Simulation summary

## Ba4CoTaO8 in Cmmm, No. 65
r²SCAN+U results
B/G ratio: 2.05
longitudinal sound velocity: 4.93 km s⁻¹
shear wave velocity: 2.68 km s⁻¹
mean sound speed: 2.99 km s⁻¹
Debye temperature (ΘD): 354 K
κL,min: 0.91 W m-1 K-1

## ErCo3Si2 in Imma, No. 74, Vac_Er^{×}, Er-rich
DFT (r2SCAN) results
unrelaxed E_form: 5.41 eV
change in total magnetization ΔM (4f moments not counted): 0.0 μB

## IrGe in Pnma, No. 62
optB88-vdW results
formation enthalpy: -0.3 eV atom⁻¹
experiment: formation enthalpy = -66.2 kJ/mol (by direct synthesis calorimetry)

## B27-TiB
DFT (r2SCAN) results
stiffness coefficient c44: 207 GPa
stiffness coefficient c55: 189 GPa
stiffness coefficient c66: 234 GPa

## RbTaTeO6 in Imma, No. 74
r²SCAN shifted to the HSE06 gap results
E_onset (direct absorption, α = 1/μm): 4.69 eV
calculated absorption threshold measured from the band-gap energy: 0.58 eV
E_onset (direct absorption, α = 10/μm): 5.08 eV
direct optical absorption coefficient α at λ = 589 nm: 0.00 per μm
ideal PCE at 0.5 μm absorber thickness (direct transitions only): 0.0 %

## Ni6RhZn in P4/mmm
DFT (r2SCAN) results
ε2 at 3 eV excluding the intraband (Drude) term: 12
ε2 at 5 eV excluding the intraband (Drude) term: 5.1

## MoIr3 on 6H-SiC(000-1)
r²SCAN with HSE06 band edges results
remark: this method failed its lab check
n-type Schottky barrier: 2.23 eV
p-type Schottky barrier: 0.68 eV

## RbNa2TiF6 in Pnnm, No. 58
hybrid DFT (HSE06) results
calculated band gap: 3.2 eV

## layered LiCoO2 in R-3m, No. 166
r²SCAN+U results
electron Fröhlich coupling constant: 2.07
Eb (electron polaron): 157 meV
e⁻ polaron eff. mass: 2.6 m_0
valence-band Fröhlich constant: 3.00
hole-polaron binding energy Eb: 230 meV
polaron mass for holes: 7.5 m_0

## Ca2FePtO6 in C2/m
r²SCAN+U results
stiffness coefficient c11: 260 GPa
stiffness coefficient c12: 119 GPa
stiffness coefficient c13: 155 GPa
stiffness coefficient c22: 255 GPa
stiffness coefficient c23: 112 GPa
stiffness coefficient c33: 279 GPa

## NbVO5 in P4/nmm, No. 129, Va_V^{×}, 28-atom cell, from the pure elements
DFT (r2SCAN) results
formation enthalpy: 16.7 eV

## Mn2Ga2Se5, sheet, two layers, parallel, Se over Ga
DFT (LDA) results
total magnetic moment per atom: 1.0 μ_B/atom

## monolayer SnS on Ru(10-11)
r²SCAN+rVV10 results
remark: the sheet didn't stay whole
work of separation without relaxation: 3.111 J m⁻²
interlayer distance: 2.062 Å
WF of the contact: 5.072 eV
vacuum level (VL) shift due to the added sheet: -0.893 eV

## ordered Hf0.875Zr0.125O2 in I-4m2, No. 119
DFT (r2SCAN) results
remark: signs depend on the cell's orientation
Pockels coefficient r51: 0.20 pm/V
Pockels coefficient r13: 0.17 pm/V

## SrFeHf2N4 in Cmcm
DFT (r2SCAN) results
EFG Vzz (Sr): -5.17 ×10²¹ V/m²
quadrupole asymmetry parameter for strontium: 0.04
Sr quadrupolar coupling constant CQ (absolute value): 38.1 MHz
highest pure quadrupole resonance frequency of strontium: 6.35 MHz
EFG Vzz (Fe): 4.68 ×10²¹ V/m²
quadrupole asymmetry parameter for iron: 0.39

## Hf2MoCd in P4/mmm
DFT-PBEsol results
lowest zone-center optical phonon frequency (negative if imaginary): 85.56 cm^-1

## cubic SrHfO3
DFT (r2SCAN) results
energy offset between the first and second valence bands: 0.00 eV

## CaCdZn2O4 in P3m1
MACE-MPA-0 (machine-learned potential) results
bulk modulus: 97 GPa

## HoOCl in P4/nmm
r²SCAN+rVV10 results
crystallographic density Dx: 7.38 g/cm³

## In3BN3P in P3m1, No. 156
MACE-MPA-0 (machine-learned potential) results
remark: without LO-TO splitting
highest optical phonon frequency at Γ: 741 cm^-1

## ScMnPt2 in P4/mmm, No. 123
DFT (r2SCAN) results
DOS at EF with SOC: 0.30 per eV per atom
E_coh (SOC): 5.41 eV atom⁻¹

## LaTa3O9 in Pnma, No. 62, Vac_Ta, site 4a at 0 0 0
hybrid DFT (HSE06) results
charge-state transition level (3+/2+) referenced to the VBM: 0.57 eV
charge-state transition level (3+/2+) under the CBM: 3.73 eV
charge-state transition level (0/−) referenced to the VBM: 1.50 eV
charge-state transition level (0/−) under the CBM: 2.79 eV
charge-state transition level (−/5−) referenced to the VBM: 1.92 eV
charge-state transition level (−/5−) under the CBM: 2.37 eV

## Si, Vac_Si-C_Si
hybrid DFT (HSE06) results
total magnetic moment in charge state +1: 1 μB
total magnetic moment in charge state -1: 1 μB

## Ca2MgBiSb in Cmc21, No. 36, free holes
HSE06 + SOC results
thermoelectric power at room temperature and a carrier density of 1e+18 cm⁻³: 295 μV/K
thermoelectric power at room temperature and a carrier density of 1e+19 cm⁻³: 128 μV/K
thermoelectric power at room temperature and a carrier density of 1e+20 cm⁻³: 50 μV/K